When NiAs-type SnIr (+1.6% biaxial strain in the (0001) plane, other dimensions held) is calculated with DFT-PBEsol, the e-ph resistivity at room temperature (I ∥ ab) is 8.403 micro-ohm cm, the c-axis resistivity due to electron-phonon scattering at room temperature is 17.75 micro-ohm cm, the electron-phonon coupling parameter is 0.322 and the mean free path l_e of conduction electrons at room temperature is 11.48 nm.

When MoTaNb [I4mm, no. 107] is calculated with DFT-PBEsol, the e-ph resistivity at room temperature (I ∥ ab) is 8.217 micro-ohm cm, the c-axis resistivity due to electron-phonon scattering at room temperature is 12.62 micro-ohm cm, the electron-phonon coupling parameter is 0.490 and the mean free path l_e of conduction electrons at room temperature is 7.880 nm.

We ran DFT-PBEsol on TaWSi4 [P4/mmm] and found that its e-ph resistivity at room temperature (I ∥ ab) is 11.19 micro-ohm cm, its c-axis resistivity due to electron-phonon scattering at room temperature is 39.72 micro-ohm cm, its electron-phonon coupling parameter is 0.183 and its mean free path l_e of conduction electrons at room temperature is 15.78 nm.

We ran DFT-PBEsol on Hf2CO [P-3m1, no. 164] (on the lattice of Hf2CN) and found that its e-ph resistivity at room temperature (I ∥ ab) is 55.81 micro-ohm cm, its c-axis resistivity due to electron-phonon scattering at room temperature is 25.01 micro-ohm cm, its electron-phonon coupling parameter is 0.490 and its mean free path l_e of conduction electrons at room temperature is 6.201 nm.

We ran DFT-PBEsol on Ru2CaP2 [I4/mmm, no. 139] and found that its e-ph resistivity at room temperature (I ∥ ab) is 17.65 micro-ohm cm, its c-axis resistivity due to electron-phonon scattering at room temperature is 12.30 micro-ohm cm, its electron-phonon coupling parameter is 0.247 and its mean free path l_e of conduction electrons at room temperature is 11.76 nm.

We ran DFT-PBEsol on RhNb [P6_3/mmc, no. 194] and found that its e-ph resistivity at room temperature (I ∥ ab) is 32.65 micro-ohm cm, its c-axis resistivity due to electron-phonon scattering at room temperature is 25.90 micro-ohm cm, its electron-phonon coupling parameter is 0.955 and its mean free path l_e of conduction electrons at room temperature is 3.080 nm.

We ran DFT-PBEsol on Rb [Im-3m] (-0.8% biaxial strain in the (001) plane) (remark: doubtful: the k-mesh, or the interpolation on it, may be too coarse) and found that its e-ph resistivity at room temperature (I ∥ ab) is 14.46 micro-ohm cm, its c-axis resistivity due to electron-phonon scattering at room temperature is 13.82 micro-ohm cm, its electron-phonon coupling parameter is 0.170 and its mean free path l_e of conduction electrons at room temperature is 18.41 nm. Measurements on unstrained Rb (Im-3m) find a resistivity of 12.1 μΩ cm (293 K). Measurements on unstrained Rb (bcc, Im-3m) find a resistivity of 12.5 μΩ cm (293 K).

We ran DFT-PBEsol on Cu3Au-type Rh3Hf (-3.6% biaxial strain in the (001) plane) and found that its e-ph resistivity at room temperature (I ∥ ab) is 10.14 micro-ohm cm, its c-axis resistivity due to electron-phonon scattering at room temperature is 11.29 micro-ohm cm, its electron-phonon coupling parameter is 0.368 and its mean free path l_e of conduction electrons at room temperature is 7.894 nm.

When face-centered tetragonal indium metal is calculated with DFT-r2SCAN, the e-ph resistivity at room temperature (I ∥ ab) is 10.14 micro-ohm cm, the c-axis resistivity due to electron-phonon scattering at room temperature is 10.76 micro-ohm cm, the electron-phonon coupling parameter is 1.248 and the mean free path l_e of conduction electrons at room temperature is 7.230 nm. Experimentally, it has a resistivity of 8.33 μΩ cm (in the basal plane, 298 K), a resistivity of 8 μΩ cm (tetragonal, single crystal, along c, 298 K) and an electron–phonon coupling constant of 0.85 (point-contact (transport-like) lambda, free-electron model, point-contact spectroscopy).

When bcc elemental lithium (-1.6% biaxial strain in the (001) plane) is calculated with DFT-PBEsol, the e-ph resistivity at room temperature (I ∥ ab) is 11.34 micro-ohm cm, the c-axis resistivity due to electron-phonon scattering at room temperature is 10.66 micro-ohm cm, the electron-phonon coupling parameter is 0.463 and the mean free path l_e of conduction electrons at room temperature is 11.30 nm. Experimentally, unstrained Li (bcc, Im-3m) has a resistivity of 8.5 μΩ cm. Experimentally, unstrained Li (phase not stated) has an electron–phonon coupling constant of 0.4 (recommended thermodynamic lambda).

When 4H-metallic silver [P6_3/mmc, no. 194] is calculated with DFT-PBEsol, the e-ph resistivity at room temperature (I ∥ ab) is 1.880 micro-ohm cm, the c-axis resistivity due to electron-phonon scattering at room temperature is 1.775 micro-ohm cm, the electron-phonon coupling parameter is 0.131 and the mean free path l_e of conduction electrons at room temperature is 47.69 nm. Experimentally, Ag (Fm-3m) has a resistivity of 1.59 μΩ cm (bulk) and an electron–phonon coupling constant of 0.1 (empirical, from tunnelling, Tc and specific heat). Experimentally, Ag (fcc, Fm-3m) has a resistivity of 1.62 μΩ cm (293 K).

When Cu2La [P6/mmm, no. 191] (+0.8% uniaxial strain along [0001]) is calculated with DFT-PBEsol, the e-ph resistivity at room temperature (I ∥ ab) is 15.21 micro-ohm cm, the c-axis resistivity due to electron-phonon scattering at room temperature is 26.21 micro-ohm cm, the electron-phonon coupling parameter is 0.412 and the mean free path l_e of conduction electrons at room temperature is 6.608 nm.

We ran DFT-PBEsol on MoNbTaC2 [R3m, no. 160] (on the lattice of ZrNbMoC2) and found that its e-ph resistivity at room temperature (I ∥ ab) is 36.72 micro-ohm cm, its c-axis resistivity due to electron-phonon scattering at room temperature is 27.46 micro-ohm cm, its electron-phonon coupling parameter is 0.917 and its mean free path l_e of conduction electrons at room temperature is 2.809 nm.

We ran DFT-PBEsol on AlB2-type zirconium boride [P6/mmm, no. 191] (at 2.5 GPa) and found that its e-ph resistivity at room temperature (I ∥ ab) is 4.324 micro-ohm cm, its c-axis resistivity due to electron-phonon scattering at room temperature is 5.436 micro-ohm cm, its electron-phonon coupling parameter is 0.113 and its mean free path l_e of conduction electrons at room temperature is 52.54 nm. In experiments on ZrB2 (AlB2 type, P6/mmm) at ambient pressure, the resistivity is 9.2 μΩ cm (293 K). In experiments on ZrB2 (AlB2-type hexagonal, P6/mmm) at ambient pressure, the resistivity is 10 μΩ cm (ceramic, 300 K, four-probe ac resistivity).

We ran DFT-r2SCAN on Ta [Im-3m] (-0.75% biaxial strain in the (001) plane) and found that its e-ph resistivity at room temperature (I ∥ ab) is 13.94 micro-ohm cm, its c-axis resistivity due to electron-phonon scattering at room temperature is 14.34 micro-ohm cm, its electron-phonon coupling parameter is 1.016 and its mean free path l_e of conduction electrons at room temperature is 3.411 nm. When unstrained Ta (Im-3m) is measured, the resistivity is 13.5 μΩ cm (bulk), the resistivity is 12.4 μΩ cm (bulk) and the electron–phonon coupling constant is 0.65 (empirical value).

We ran DFT-PBEsol on TiHfB2 [P4/mmm, no. 123] (on the lattice of HfTiC2) and found that its e-ph resistivity at room temperature (I ∥ ab) is 7.655 micro-ohm cm, its c-axis resistivity due to electron-phonon scattering at room temperature is 7.439 micro-ohm cm, its electron-phonon coupling parameter is 0.436 and its mean free path l_e of conduction electrons at room temperature is 8.644 nm.